Calculated properties

According to LDA, the (010) surface of In2Ga3N3As2 (space group Cm) (7.2 Å film) has a surface electron affinity of 4.44 eV.
According to HSE06 with spin–orbit coupling, electrons in MgZn2O3 (space group Imm2) has a Seebeck coefficient at 600 K (doping 1e+18 per cm³) of -428 μV/K, a Seebeck coefficient at 600 K (doping 1e+19 per cm³) of -235 μV/K and a Seebeck coefficient at 600 K (doping 1e+20 per cm³) of -82 μV/K.
According to PBEsol, Ca2MgO3 (space group P-3m1) has a hole mass (harmonic mean over directions) of 0.891 m_e, a shear modulus (Hill average) of 80.78 GPa, a Young's modulus (Hill average) of 199.4 GPa, an elastic constant C11 of 225.4 GPa and an elastic constant C12 of 78.96 GPa.
Experimentally, Pd3Y (Pm-3m) has a volume of 16.83 Å³/atom (diffraction). At the PBE+D3 level, L12 Pd<sub>3</sub>Y (space group Pm-3m, No. 221) shows a volume of 16.9 Å³/atom.